Calculated properties

orthorhombic nickel diphosphide (NiP2) in Pnnm, no. 58 was studied in r²SCAN, where its logarithmic mean energy of the phonons that couple in r2SCAN equals 26.7 meV and its product of λ and the phonons' mean square energy in r2SCAN equals 146 meV².

tetragonal Br2 Cl4 Cs1 Ir1 Rb1 in I-4m2, no. 119 ((001) in-plane biaxial strain of +2.4%) was studied in AM05, where its spin polarisation near the Fermi level equals -62.21 % and its largest spin moment on one atom equals 0.570 μB.

Within r2SCAN+U, monoclinic Ba3 Cu2 Er2 O10 Pt1 in C2/m, no. 12 is found to have a field gradient Vzz (Cu) of -8.67 ×10²¹ V/m², a field gradient's asymmetry (Cu) of 0.23, a quadrupole coupling size (Cu) of 46.1 MHz and a highest NQR line (Cu) of 23.3 MHz.

Within r²SCAN, MgCu2 Laves phase is found to have a strongest Raman line of 247 cm-1.

Within r2SCAN+D3(BJ), orthorhombic As2 Fe1 O1 in Pmc21, no. 26 (-2.4% [100] uniaxial strain) is found to have a magnetic moment of 0.00 μB per atom.

Within r²SCAN, monoclinic In1 Pt2 Sr8 in C2/m, no. 12 is found to have an interband ε2 (3 eV) of 5.1 and an interband ε2 (5 eV) of 3.4.

Within r²SCAN, ZnSc5S8 in F-43m is found to have an electrons per atom (filled shells, Zn 3d) of 10, a band centre from the Fermi level (filled shells, Zn 3d) of -8.26 eV, an electrons per atom (filled shells, Sc 3d) of 1.6, an electrons per atom (filled shells, S 3p) of 4.9 and a band centre from the Fermi level (filled shells, S 3p) of -4.38 eV.

monoclinic Br4 K2 Na1 Tl1 in P2/m, no. 10 was studied in r2SCAN+rVV10, where its field gradient Vzz (Na) equals 0.115 ×10²¹ V/m², its field gradient's asymmetry (Na) equals 0.02, its quadrupole coupling size (Na) equals 0.289 MHz, its highest NQR line (Na) equals 0.144 MHz, its field gradient Vzz (Tl) equals -2.81 ×10²¹ V/m² and its field gradient's asymmetry (Tl) equals 0.46.

Within HSE06 with spin–orbit coupling, HgGa4P4Se in R3m is found to have a undoped Seebeck coefficient with scattering by density of states (900 K) of -823 μV/K.

monoclinic As3 Ba1 in C2/m, no. 12 was studied in r2SCAN with spin–orbit coupling (remark: The undoped crystal's own electrons and holes change the coefficient by 10 μV/K or more up to 10²⁰ per cm³ at 300 K, up to 10²⁰ at 600 K and up to 10²⁰ at 900 K, and the second set's often at heavier doping and lower temperature too. Those values, of which some even have their sign reversed, hang on the overlap, and on giving electrons and holes the same relaxation time. r2SCAN can close a real gap), where its undoped conductivity over relaxation time (300 K) equals 14 ×10¹⁸ per Ω m s, its undoped conductivity over relaxation time (600 K) equals 17 ×10¹⁸ per Ω m s and its undoped conductivity over relaxation time (900 K) equals 21 ×10¹⁸ per Ω m s.

Within band alignment in G0W0 (on r2SCAN's bands), the (21-34) surface of rhombohedral In1 O6 Y3 in R-3, no. 148 is found to have a surface ionisation energy by G0W0 at the most stable face of 6.82 eV and a surface electron affinity by G0W0 at the most stable face of 1.06 eV.

Within r²SCAN, orthorhombic Rh3 Sn5 Tb2 in Cmc21, no. 36 is found to have a resistivity times mean free path along worst axis of 96.2 ×10⁻¹⁶ Ω m².

cubic Cu1 Ir1 in Pm-3m, no. 221 was studied in r²SCAN, where its density equals 16.56 g/cm³, its mean distance to the nearest neighbour equals 2.554 Å, its lattice constant a equals 2.949 Å and its mean distance from the Cu site to its 8 nearest neighbours equals 2.554 Å.

monoclinic Cl6 Cu2 K2 Rb1 in C2/m, no. 12 was studied in r2SCAN+U+rVV10, where its states at the Fermi level equals 0.42 per eV per atom.

rhombohedral Br6 In2 Np1 Rb1 in R3, no. 146 was studied in r2SCAN+U, where its magnetisation equals 0.11 T.

Within r²SCAN, MgSnF4 in Cmc21 is found to have an electron density of states mass of 1.3 m_e, an effective density of conduction states at 300 K of 3.6e+19 per cm³, a distance to the next conduction band of 0.00 eV, a hole mass of 4.9 m_e, a hole density of states mass of 14 m_e and an effective density of valence states at 300 K of 1.3e+21 per cm³.

hexagonal C2 Sn1 Ta4 Zn1 in P-6m2, no. 187 was studied in PET-OMAD-S (machine-learned potential), where its bulk modulus equals 174 GPa.

Within PBEsol+DMFT, LaCoGe in P4/nmm (-2.25% biaxial strain in the (001) plane, other dimensions held) is found to have a largest lasting moment of a d shell in the paramagnet of 0.334 μB, a largest instantaneous moment of a d shell of 1.443 μB and a mass enhancement of the quasiparticles of 1.560.

In the lab, Ca3GeO (Pm-3m) at ambient pressure shows a volume of 21.14 Å³/atom (diffraction). cubic antiperovskite Ca3GeO in Pm-3m, no. 221 (at 2 GPa) was studied in GGA-PBEsol, where its volume equals 19.9 Å³ per atom.

tetragonal Ag4 Br1 Cl1 I2 in I-42m, no. 121 was studied in r2SCAN+rVV10, where its nearest neighbours (Ag–Cl) equals 2.62 Å, its nearest neighbours (Ag–Br) equals 2.73 Å and its nearest neighbours (Ag–I) equals 2.83 Å.

tetragonal Ac4 Ce1 N5 in I4, no. 79 was studied in HSE06, where its computed band gap equals 0.33 eV.

Within r²SCAN, monoclinic Hf1 N6 Sc3 Zr2 in C2/m, no. 12 is found to have a mean Bader basin volume (Sc) of 8.9 Å³, a mean Bader basin volume (Hf) of 10.8 Å³, a mean Bader basin volume (Zr) of 11.2 Å³ and a mean Bader basin volume (N) of 13.3 Å³.

Within r²SCAN, TlScS2 in P63/mmc (at 300 K) is found to have a cubic forces at classical thermal displacements percent of harmonic of 19, a four phonon percent of heat carrying phonons scattering of 25 and a tunnelling percent of conductivity of 6.

orthorhombic Cl19 Li1 Nb6 in Pmma, no. 51 was studied in r2SCAN with spin–orbit coupling, where its r2SCAN gap with the coupling equals 0.96 eV.

Within r2SCAN+U, tetragonal F6 Li1 Ni1 Sc1 in P42nm, no. 102 is found to have a magnetic moment of 0.22 μB per atom.

As measured, undoped Zn2Mo3O8 (polar hexagonal A2Mo3O8 (kamiokite type), P63mc) has a band gap of 1.75 eV (single crystal, optical transmittance). Within MS0, V substituting for Zn (4-fold site) in Zn2Mo3O8 in P63mc (1 in 4) (remark: doubtful: a label or description may not fit the structure that was computed) is found to have a computed widest gap near the Fermi level of 0.295 eV and a computed gap between filled and empty levels of 0.000 eV.

monoclinic La3 Pd1 Zn1 in C2/m, no. 12 was studied in r²SCAN, where its volume equals 27.4 Å³ per atom.

Within a learned potential, harmonic, on a structure that the potential relaxed and DFT didn't, monoclinic Ag2 Cd1 S3 Se1 Sn1 in Cm, no. 8 is found to have a lowest optical phonon at Γ (negative if imaginary) by a learned potential of 30 cm⁻¹, a highest phonon at Γ without the LO shift by a learned potential of 353 cm⁻¹, a lowest phonon among the waves that double the cell (negative if imaginary) by a learned potential of 17 cm⁻¹, a most imaginary phonon (negative, or 0 if there is none) by a learned potential of 0 cm⁻¹, a top of the phonon spectrum by a learned potential of 371 cm⁻¹ and a mean phonon frequency by a learned potential of 164 cm⁻¹.

orthorhombic Au2 Ga4 Sr1 Y1 in Amm2, no. 38 was studied in r²SCAN (remark: metallic, and in good metals electrons carry most of the heat), where its bulk over shear modulus equals 1.72, its longitudinal sound speed equals 4.08 km/s, its transverse sound speed equals 2.34 km/s, its mean sound speed equals 2.59 km/s, its Debye temperature equals 284 K and its minimum lattice thermal conductivity equals 0.66 W/(m K).

Within PBEsol+DMFT, a neutral Al vacancy (next to 8 Co) in Co3NiAl4 in P4/mmm (32-atom cell) is found to have a largest lasting moment of a d shell in the paramagnet of 0.198 μB and a largest instantaneous moment of a d shell of 1.339 μB.

triclinic C20H22B2N2O14 in P-1, no. 2 was studied in r2SCAN+rVV10, where its gap slope with pressure equals -143 meV/GPa, its computed gap slope with log volume equals 2.39 eV, its computed least direct gap slope with log volume equals 0.50 eV and its hydrostatic bulk modulus equals 16.8 GPa.

Within r²SCAN, Sr2MgSn2 in C2/m is found to have a reflectance (450 nm) of 52 %, a reflectance (550 nm) of 52 %, a reflectance (633 nm) of 48 % and a reflectance (650 nm) of 48 %.